Laboratory data

formula	unit cell volume (experimental) [Å³]
LaMnSi2 (Cmcm, 16 atoms per cell, 293 K, diffraction)	301.8
SnHo3C (cubic antiperovskite, Pm-3m, 5 atoms per cell)	112.6
Ca3NaIrO6 (K4CdCl6 type, R-3c, hexagonal axes, Z = 6)	835.1
C12H22CoO6 (P-1, Z = 1, 295 K, diffraction)	397.4
FeCO3 (R-3c, hexagonal axes, 30 atoms per cell, diffraction)	292.7
LaFePO (P4/nmm, 8 atoms per cell, 298 K, neutron powder diffraction)	133.6
YbCu5 (P6/mmm, Z = 1, diffraction)	88.98
SrPd3O4 (cubic NaPt3O4 type, Pm-3n, Z = 2, powder, diffraction)	197.7
Cu2Se (fluorite, Fm-3m, 12 atoms per cell)	191.1
PrGaCo2 (Pmma, Z = 2, diffraction)	139.3
RbI (Fm-3m, Z = 4, diffraction)	395.8
Rb5Zr4F21 (P21, Z = 2, diffraction)	1006
MnSiO3 (P-1, Z = 10, diffraction)	574.8
GdFe4Cu3O12 (Im-3, 40 atoms per cell, 300 K, diffraction)	394.1
DyPtSn (Fe2P type, P-62m, Z = 3)	190.2
YBa2NbO6 (Fm-3m, 40 atoms per cell)	600.4
TmIn (Pm-3m, Z = 1, diffraction)	52.27
Ba2BS6 (P21/c, Z = 8, 296 K, diffraction)	1823
SrHg (Pm-3m, Z = 1, Guinier powder X-ray diffraction)	61.77
Nd2SO2 (P-3m1, 5 atoms per cell, diffraction)	91.56
MgLu2Se4 (Fd-3m, 56 atoms per cell, powder, experimental value quoted from ICSD)	1493
HgBa2CuO4 (tetragonal Hg-1201, P4/mmm, Z = 1)	142.4
TiAs2O7 (P21/c, Z = 4, 298 K, diffraction)	539.6
NbO2 (I41/a, 96 atoms per cell, diffraction)	1113
Ba5Nb4O15 (Ba5Ta4O15 type, P-3m1, 24 atoms per cell)	341.1
Cs2Sn3HgS8 (P212121, 56 atoms per cell, 293 K, diffraction)	1694
InI (Cmcm, Z = 4, diffraction)	297.6
HoMn2 (C15 cubic Laves, Fd-3m, Z = 8, neutron profile refinement)	424.9
AuPb2 (CuAl2 type, I4/mcm, 12 atoms per cell)	303.4
CsNiF3 (9R, R-3m, hexagonal axes, 45 atoms per cell)	731.8
CoF2 (rutile, P42/mnm, 6 atoms per cell, 300 K, quoted from earlier structural studies)	70.17
CeO2 (Fm-3m, 12 atoms per cell, diffraction)	158.4